Rh3Al (I4/mmm)
functional: DFT-r2SCAN
density of states at the Fermi level: 0.66 per eV per atom

tetragonal Sc2TiMnSi2 (P-4m2)
functional: DFT-r2SCAN
shear modulus: 62.7 GPa
Young modulus: 155 GPa
Poisson's ratio (μ): 0.24
ρ_calc: 3.97 g/cc
inverse volume compressibility: 98.2 GPa
elastic anisotropy index Aᵁ: 0.57

orthorhombic Ni3Pt (Pmmn)
functional: r2SCAN with spin–orbit coupling
spin magnetisation: 0.69 T
lab value: Ni0.75Pt0.25 (alloy): saturation moment per atom 0.44 μB

bcc Li(110)/orthorhombic Zr3AlN(021), fit 4
functional: r2SCAN+rVV10
work of separation: 1.86 J m⁻²
shortest nearest-neighbour distance across the interface: 2.12 Å
ΔΦ (Li relative to Zr3AlN): -1.25 eV

monoclinic Hf2Se3 (Cc)
functional: DFT-HSE06
computed Eg: 0.0 eV

orthorhombic PtGe2(110)/cubic TiPtGe(110) interface
functional: r2SCAN+rVV10 with HSE06 band edges
remark: this method failed a lab check: a barrier's change between two metals on one substrate
electron barrier height: 1.00 eV
hole barrier height: 0.503 eV

double perovskite Ba2ZnMoO6, antisite Zn on the Mo sublattice (Zn_Mo), growth conditions most conducive to defect formation
functional: r2SCAN with HSE06 band edges
formation energy at the VBM for charge state -4: 11.28 eV

monoclinic LaGeS3 (P2_1/c), p-type carriers
functional: r2SCAN with spin–orbit coupling
absolute Seebeck coefficient S(T = 900 K) at doping level N = 1e+18 cm⁻³: 675 μV K⁻¹
absolute Seebeck coefficient S(T = 900 K) at doping level N = 1e+19 cm⁻³: 477 μV K⁻¹
absolute Seebeck coefficient S(T = 900 K) at doping level N = 1e+20 cm⁻³: 282 μV K⁻¹
absolute Seebeck coefficient S(T = 900 K) at doping level N = 1e+21 cm⁻³: 111 μV K⁻¹

δ-gallium(II) selenide (P6_3mc)
functional: r2SCAN+D4
shear modulus: 19 GPa
Young modulus: 47 GPa

rhombohedral tricalcium diborate (R-3c), substitutional F impurity at the O site (F_O)
functional: r2SCAN with HSE06 band edges
remark: further charges may be stable
E_ZPL (hole capture, initial charge -1): 4.03 eV
Franck–Condon relaxation energy on hole trapping by the -1 charge state: 1.86 eV
⟨ħω⟩ (h⁺ capture, initial q = -1): 95 meV
lower limit of the Huang-Rhys parameter for hole capture at q = -1: 19.6
classical barrier for nonradiative hole capture in charge state -1: 0.63 eV
emission maximum assuming radiative hole capture by a center of charge -1: 2.17 eV

BiScO3–LaScO3 heterointerface (substrate: BiScO3(001))
functional: a dielectric-dependent hybrid with spin–orbit coupling
valence band offset Ev(BiScO3) − Ev(LaScO3): 0.870 eV
computed Eg(BiScO3): 3.49 eV
computed Eg(LaScO3): 6.18 eV

hexagonal Zr5Sn3P (P6_3/mcm)
functional: DFT-r2SCAN
highest phonon frequency ω_max: 382 cm^-1
mean phonon frequency: 167 cm^-1
Debye temperature θD from the average phonon frequency: 320 K
largest gap in the phonon spectrum: 38 cm^-1
zero-point energy (ZPE): 31.0 meV per atom
specific heat at constant volume at 298 K: 0.250 J g⁻¹ K⁻¹

tetragonal PtAl4Sn (P4/mmm)
functional: DFT-HSE06
lowest zone-center optical phonon frequency (negative if imaginary): 80.79 cm^-1

CsCl-type thallous chloride, structure from r2SCAN with the rVV10 vdW correction
functional: QSGW with the vertex
computed Eg: 3.9 eV
lab value: band gap 3.22 eV (indirect)

tetragonal Rb3PdF5 (P4/mbm), substitutional O impurity at the F site (O_F) (next to 4 Rb), substituted fraction x = 1/20
functional: DFT-PBEsol
ΔE_sub: 4.4 eV

tetragonal Sr4Zr3TiO12 (P4/mmm), P = 2 GPa
functional: DFT-PBEsol
remark: doubtful
mh* (harmonic average over directions): 1.388 m_e

monoclinic CaLa2HfAs4 (P2/m)
functional: DFT-HSE06
computed Eg: 0.0 eV

Mn3Al10 (P63/mmc)
functional: DFT-r2SCAN
stiffness matrix element C11: 209 GPa
stiffness matrix element C12: 68.9 GPa
stiffness matrix element C13: 48.6 GPa
stiffness matrix element C33: 179 GPa
stiffness matrix element C44: 72.8 GPa

rhombohedral CaY2Ni9 (R3m)
functional: DFT-r2SCAN
stiffness matrix element C11: 216 GPa
stiffness matrix element C12: 108 GPa
stiffness matrix element C13: 83.0 GPa
stiffness matrix element C33: 234 GPa
stiffness matrix element C44: 57.2 GPa
stiffness matrix element C14: 10.1 GPa

orthorhombic Cs8Bi2Te (Immm)
functional: r2SCAN with spin–orbit coupling
valence-band spin splitting: 0.00 meV
coefficient α of the SOC-induced valence-band spin splitting: 0.00 eV Å
SOC-induced conduction-band spin splitting: 0.00 meV
k-linear conduction-band spin-splitting coefficient: 0.00 eV Å

monoclinic Ba2PdZn2 (C2/m)
functional: DFT-r2SCAN
perceptual lightness L*: 81
color coordinate a*: 1
CIE b*: 11
metric chroma C*ab: 12

monoclinic C19H15NOS2 (P2_1)
functional: r2SCAN+rVV10
effective electron mass in the b direction: 3.2 m_e
conduction-band effective mass at 18° from [101]: 3.6 m_e
conduction-band effective mass at 3° from [10−1]: 10 m_e

monoclinic BaAg2SiSe2S2 (C2)
functional: r2SCAN+rVV10 shifted to the HSE06 gap
computed optical absorption onset relative to Eg: 1.32 eV
energy at which direct absorption first reaches 10 per micrometre: 3.42 eV
direct optical absorption coefficient α at λ = 589 nm: 0.12 per μm
ideal solar conversion efficiency of a 0.5 micron thick PV cell without phonon-assisted absorption: 5.9 %

monoclinic Pd5Sn (C2/m)
functional: PBEsol+DMFT
max. long-lived d moment (PM state): 0.026 μB
largest instantaneous d-shell magnetic moment: 0.670 μB
mass enhancement factor: 1.063

monoclinic LiTlCdBr4 (P2_1/m)
functional: r2SCAN+rVV10
computed direct band gap: 3.60 eV
computed band gap with SOC: 3.38 eV

tetragonal MgZn2S2Se (I-4m2)
functional: DFT-r2SCAN
unit-cell edge length a: 3.939 Å
lattice constant c: 16.71 Å
ρ_calc: 3.821 g/cc
mean NN distance: 2.387 Å

orthorhombic Sr3Cu4Sb4 (Immm)
functional: DFT-r2SCAN
density of states at the Fermi level: 0.14 per eV per atom

monoclinic Sr6BiAs2I3 (C2/m)
functional: r2SCAN+rVV10
per-atom electron population of the occupied As(4p) states: 5.0
DOS-weighted average of E − E_VBM over occupied As 4p states: -0.82 eV
per-atom electron population of the occupied I(5p) states: 5.7
DOS-weighted average of E − E_VBM over occupied I 5p states: -3.92 eV

monoclinic C4H3KN2O2S (P2/c)
functional: r2SCAN+rVV10
volume per atom: 12 A^3/atom
lab value: volume 12.06 Å³/atom (296 K, diffraction)

HfB2O5 (P21/c), at 600 K
functional: DFT-r2SCAN
median mean free path (MFP) of heat-conducting phonons: 44 nm
v_median of heat-carrying phonons: 4.1 km s⁻¹
median lifetime of heat-carrying phonons: 11 ps

monoclinic BiIn3S4 (Cc), antisite S on the Bi sublattice (S_Bi), growth conditions most conducive to defect formation
functional: r2SCAN+rVV10 with HSE06 band edges
formation energy at the VBM for charge state +1: 0.18 eV
formation energy at the VBM for charge state -1: 2.14 eV

tetragonal LaNiSi (I4_1md)
functional: DFT-r2SCAN
(1/ρ)(dρ/dT) at room temperature: 0.36 % per K
77 K resistivity: 19 μΩ cm
8 nm wire resistivity at room temperature along the best of three axes: 120 μΩ cm
300 K current-weighted mean free path of conduction electrons: 2.3 nm
Drude momentum relaxation time at room temperature: 5.8 fs
carrier thermal conductivity at room temperature according to the Wiedemann–Franz law: 6.4 W/m·K